Simulation summary

r²SCAN+rVV10 gives tetragonal Cd31Hg5Se8Te28 (P-4m2, no. 115) a calculated band gap of 0.66 eV.

HSE gives a neutral Y vacancy in LaYGaAl (F-43m) (32-atom cell, from the pure elements) (remark: doubtful: it includes the strain energy of another functional's geometry) a defect formation energy of 2.41 eV.

HSE gives orthorhombic F5NpTl (Immm, no. 71) a calculated band gap of 4.02 eV.

r²SCAN predicts that beta-BMo (Cmcm, no. 63) ((100)-plane biaxial strain: +3.6%) has a volume of 10.8 Å³/atom. As measured, unstrained BMo (I41/amd) has a volume of 10.23 Å³/atom (diffraction).

r²SCAN+SOC predicts that tetragonal Sb2SnZn (I-42d, no. 122) (+1.5% equibiaxial strain in (110), other strain components zero) has an energy relative to the unstrained cell of 4.839 meV/atom and a mean in-plane stress, positive in tension of 1.593 GPa.

r²SCAN predicts that tetragonal CCa2Ir (P4/mmm, no. 123) has a net spin moment (with spin-orbit coupling) of 0.36 μB per formula unit.

PBE0 predicts that orthorhombic Br3Cl3K2S (Fmm2, no. 42) has an onset of strong absorption (10 per μm) of 3.362 eV, a reflectance at 589 nm of 15.94 %, a refractive index at 589 nm of 2.329, an extinction coefficient at 589 nm of 0.000, a refractive index at 193 nm of 1.087 and an extinction coefficient at 193 nm of 1.184.

r²SCAN predicts that orthorhombic Ga2La3Zn3 (Cmcm, no. 63) has a unscreened plasma energy of free electrons of 2.35 eV, a least unscreened plasma energy over polarisations of 2.25 eV, a lowest plasmon of 12.52 eV, a sunlight absorbed by an opaque piece of 42 %, a daylight through a 10 nm film of 20 % and a width of hyperbolic range of 0.00 eV.

HSE predicts that a substitutional N impurity at the O site in YAG (Al5O12Y3) (Ia-3d, no. 230) has a transition level above valence band (0/-1) of 2.75 eV and a transition level below conduction band (0/-1) of 3.56 eV.

r²SCAN predicts that cubic Laves phase Mg2Th has an interband ε2 (3 eV) of 5.9 and an interband ε2 (5 eV) of 3.0.

r²SCAN+rVV10 gives tetragonal CuMn2Pd6 (P4_2/mnm, no. 136) a ratio of the second-greatest to the greatest of the three principal plasma energies of 1, a share of sunlight that a flat surface absorbs of 36 %, a transmittance of daylight through a film 10 nm thick of 21 %, a plasmonic quality −ε1/ε2 at 633 nm of 0.22, a reflectance at 633 nm of 60 % and a contrast of the reflectance between polarisations at 633 nm of 4 points.

HSE predicts that a (100)-oriented surface of tetragonal BBe4 (P4/nmm, no. 129) (film thickness 10.0 Å) has a work function of 4.86 eV.

r²SCAN+rVV10 gives Fm-3m Au(111) on P6/mmm YSi2(10-11) a work of separation of 2.10 J/m², a shortest distance across of 2.40 Å and a contact potential of 1.22 eV.

LDA (VWN) gives HfNi2Si2 (I4/mmm) (on the lattice of TiNi2Si2) a calculated band gap of 0.00 eV.

r²SCAN + SOC predicts that rhombohedral Fr2O (R-3m, no. 166) has a valence spin splitting of 0.00 meV, a valence spin splitting coefficient α of 0.00 eV Å, a conduction spin splitting of 0.00 meV and a conduction spin splitting coefficient α of 0.00 eV Å.

r²SCAN+rVV10 predicts that triclinic C14H12F12I2N2 (P-1, no. 2) has an energy above hull of 325 meV/atom, a cohesive energy of 4.44 eV/atom, a density of 2.39 g/cm³ and a formation energy with spin-orbit coupling of -0.655 eV/atom.

r²SCAN+rVV10 with HSE06 band edges predicts that I4/mmm MoSi2(001) on P63/mmc MoTe2(0001) (remark: this method failed a lab check: a barrier's change between two metals on one substrate) has an electron barrier of 0.305 eV and a hole barrier of 0.903 eV.

r²SCAN gives Ba2IrO5 (Pnma) a highest phonon frequency of 738 cm-1, a highest longitudinal phonon frequency at gamma of 738 cm-1, a mean phonon frequency of 294 cm-1, a Debye temperature of the mean phonon frequency of 564 K, a widest phonon gap of 120 cm-1 and a zero point energy of 54.7 meV/atom.

r²SCAN gives monoclinic Al3Cu2Sr4 (C2/m, no. 12) a shear modulus of 15.9 GPa, a Young's modulus of 40.3 GPa, a Poisson ratio of 0.27, a density of 3.65 g/cm³, a hydrostatic bulk modulus of 28.3 GPa and a universal anisotropy index of 1.4.

r²SCAN+rVV10 gives cubic LaAlO3(110) covered by cubic LaCd(110) (remark: this method failed a lab check: work of separation) a work of separation of 2.04 J/m².

r²SCAN+rVV10 gives triclinic C20H16N6O8S2 (P-1, no. 2) a mean Bader charge (C) of 0.33 e, a mean Bader charge (H) of 0.28 e, a mean Bader charge (O) of -0.89 e, a mean Bader charge (N) of -0.78 e and a mean Bader charge (S) of 0.36 e.

r²SCAN predicts that La2Cu (I4/mmm) has a volume of 29.0 Å³/atom.

PBEsol+DMFT predicts that rhombohedral BaGaNi2 (R-3m, no. 166) has a calculated band gap of 0.00 eV.

GGA-PBEsol predicts that triclinic F4InLu3O4 (P1, no. 1) has a mean electronic relative permittivity of 3.488 and a long-wavelength refractive index (mean over directions) of 1.868.